DFT results

r2SCAN + SOC run on Ag3(PF6)F2 (space group C222, No. 21), conduction-band electrons finished: S (900 K, doping 1e+18 cm⁻³) = -609 uV/K, S (900 K, doping 1e+19 cm⁻³) = -411 uV/K, S (900 K, doping 1e+20 cm⁻³) = -220 uV/K, S (900 K, doping 1e+21 cm⁻³) = -64 uV/K
r2SCAN run on tantalum/AlGaN2(0001) interface finished: γ_int = -0.74 J/m^2
PBE0 run on CuFeO3 (space group R-3, No. 148) finished: atomic volume = 10 Å³/atom
r2SCAN run on Y2Mg15Zn2 (space group R-3m, No. 166) finished: interstitial electron count per f.u. = 14.47
r2SCAN with independent particles and HSE06's gap, where absorption reaches 1 per μm run on CuSbTeSe (space group Pnma, No. 62) (remark: by direct transitions alone, 0.17 eV above the indirect gap) finished: optical absorption edge taken at α = 1 μm⁻¹ = 1.31 eV
r2SCAN run on h-MnScO3 finished: Θ_CW = -461 K; vs lab value: MnScO3 (P21/c): Curie-Weiss temperature -100 K (roughly, from the magnetic susceptibility)
r2SCAN+rVV10 run on ordered Mg0.5Cd0.5Se (space group Pc, No. 7), temp. 300 K finished: phononic part of the thermal conductivity for heat flow along the crystallographic a axis = 3.9 W m⁻¹ K⁻¹, b-direction phonon thermal conductivity k_ph = 2.2 W m⁻¹ K⁻¹, lattice part of the thermal conductivity along c = 2.9 W m⁻¹ K⁻¹
r2SCAN run on Cu2NiO3 (space group I4/mmm, No. 139) finished: total magnetic moment per atom = 0.0 μ_B/atom
PBEsol run on CdGaPSe (space group R3m, No. 160) finished: min. optical phonon freq. at Γ (imag. as negative) = 47.92 cm^-1
r2SCAN with HSE06 band edges run on Cd2ZnS3 (space group Imm2, No. 44), sulfur antisite on the zinc site (S_Zn) finished: ε(+2/+1) − E_v = 0.31 eV, E_c − ε(+2/+1) = 2.05 eV, ε(+1/0) − E_v = 0.89 eV, E_c − ε(+1/0) = 1.48 eV, ε(0/-1) − E_v = 1.82 eV, E_c − ε(0/-1) = 0.55 eV
r2SCAN run on Ca6RuO8 (space group Fm-3m) finished: F_vib(50 K) = 59 meV per atom, F_vib(100 K) = 58 meV per atom, F_vib(200 K) = 50 meV per atom, F_vib(298 K) = 34 meV per atom, F_vib(600 K) = -52 meV per atom, F_vib(1000 K) = -224 meV per atom
r2SCAN run on ScHfC (space group Pmmn, No. 59) (remark: metallic, and in good metals electrons carry most of the heat) finished: K/G = 1.50, v_l = 5.36 km s⁻¹, transverse speed of sound = 3.19 km s⁻¹, average sound velocity = 3.53 km s⁻¹, Debye temperature θ_D = 410 K, minimum lattice thermal conductivity κ_min = 0.99 W m⁻¹ K⁻¹